compound  space group  system  method  remark  result  measured
rhombohedral germanium telluride  -  +1.6% (0001) biaxial strain  GGA-PBEsol  -  volume 26.7 Å³ per atom  unstrained GeTe (Fm-3m): volume = 26.81 Å³/atom (diffraction)
Mg6CoGe2H6  Immm  -  r²SCAN  -  net moment 0.00 μB per atom  -
3R-tungsten disulfide  -  isolated sheet, 1 monolayer  PBE+D3(BJ)  -  cleavage energy 0.55 J/m²  -
NaAlGa  P4/nmm  lattice fixed to that of NaAlSi  revPBE+D3(BJ)  -  density of states within about 0.2 eV of the Fermi level 0.378 states/eV per atom  -
BiCuSBr2  Cmcm  -  optB86b-vdW  -  density 6.54 g/cm³; energy above competing phases 54 meV/atom  -
TaNbC  P3m1  -  GGA-PBEsol  without LO-TO splitting  top optical phonon 650 cm⁻¹  -
YTi3N4  Pm-3m  -  GGA-PBE  -  density of states within about 0.4 eV of the Fermi level 0.425 states/eV per atom; shear modulus (Hill average) 158.6 GPa; Young's modulus (Hill average) 386.8 GPa; highest zone-centre vibration of the computed cell 679.7 cm⁻¹; energy of mixing from YN and TiN in the Fm-3m structure 225.6 meV/atom; Poisson's ratio (Hill average) 0.220  -
NiAs-type magnesium telluride  -  -  evGW0  -  calculated band gap 1.93 eV  MgTe (phase not stated): band gap = 3.5 eV (approximate value)
KNa(IO3)2  P21/c  -  a symmetry test for piezoelectricity  -  size of the longitudinal piezoelectric coefficient d along c 0.0 pC/N; largest coupling of a longitudinal thickness vibration 0.0 %; largest longitudinal piezoelectric strain coefficient 0.0 pC/N; largest longitudinal piezoelectric stress coefficient 0.00 C/m²; largest transverse coefficient e31,f of a clamped film 0.00 C/m²; largest longitudinal piezoelectric voltage coefficient 0 mV m/N  -
wurtzite silicon carbide  -  +3% (0001) biaxial strain  r2SCAN+D4  -  volume 10.8 Å³ per atom  unstrained SiC (P63mc): volume = 10.34 Å³/atom (diffraction)
HfZn3  Fm-3m  -  PET-OMat-S (machine-learned potential)  -  shear modulus (Hill average) 20.41 GPa; Young's modulus (Hill average) 57.13 GPa; elastic constant C11 130.8 GPa; elastic constant C12 65.66 GPa; elastic constant C13 88.31 GPa; elastic constant C33 109.5 GPa  -
lithium orthoplumbate  Cmcm  -  an optimally tuned hybrid with spin-orbit coupling  -  calculated band gap 3.83 eV  -
ordered CdS0.5Te0.5  R-3m  -  LDA  -  density of states within about 0.2 eV of the Fermi level 0.282 states/eV per atom; mean Fermi velocity 4.826 10⁵ m/s  -
Ti4AlSi3  I4/mmm  As_Si (next to 4 Si and 8 Ti), doped with 16.7% arsenic  GGA-PBE  -  density of states within about 0.4 eV of the Fermi level 0.642 states/eV per atom  -
fcc iridium  Fm-3m  under uniaxial strain of +1.2% in the [001] direction  r²SCAN  -  resistivity at 300 K 4.9 μΩ cm  unstrained Ir (fcc, Fm-3m): resistivity = 4.9 μΩ cm (298 K)
rhombohedral sodium hexafluoroarsenate  R-3  -  HSE  -  calculated least direct gap 8.36 eV  -
InGaAlN3  I4mm  -  GGA-PBE  -  volume 11.2 Å³ per atom  -
Hf2Te4O11Cl2  P-1  -  r2SCAN+rVV10  -  volume 16.6 Å³ per atom  -
Na4NiO4  P-1  -  r²SCAN  -  density 2.96 g/cm³; energy above competing phases 32 meV/atom; cohesive energy 3.60 eV/atom  -
C3S2Cl4  Cmcm  -  r2SCAN+D4  -  calculated least direct gap 1.65 eV  -
Pt2Al3  P-3m1  -  GGA-PBEsol  -  resistivity at 300 K 6.2 μΩ cm  -
CsI  Fm-3m  -  GGA-PBEsol  -  Poisson's ratio (Hill average) 0.306; longitudinal speed of sound in a polycrystal 2.041 km/s; transverse speed of sound in a polycrystal 1.078 km/s; elastic Debye temperature 93.82 K  CsI (CsCl structure, Pm-3m): transverse speed of sound = 1.267 km/s (polycrystal, derived from elastic constants and density, VRH average); CsI (CsCl type, Pm-3m): Poisson's ratio = 0.26, longitudinal speed of sound = 2.225 km/s (286 K, Hill average from single-crystal constants, ultrasonic pulse), Debye temperature = 127 K (298 K)
MoSSe  P63mc  isolated sheet, number of layers: 3  SevenNet-l3i5+D3(BJ) (machine-learned potential)  -  cleavage energy 0.54 J/m²  -
Rb2HgSe2  Pbam  -  r2SCAN+rVV10  -  static permittivity 6.8  -